The measured ionization energy of iron is 762 kJ/mol. The measured ionization energy of xenon is 1170 kJ/mol. The ionization energy of the astatine atom is 899 kJ/mol. The ionization energy of rhenium is 756 kJ/mol. The measured ionization energy of manganese is 717 kJ/mol. For silicon, the ionization energy is 787 kJ/mol. The measured ionization energy of molybdenum is 684 kJ/mol. The ionization energy of yttrium is 600 kJ/mol.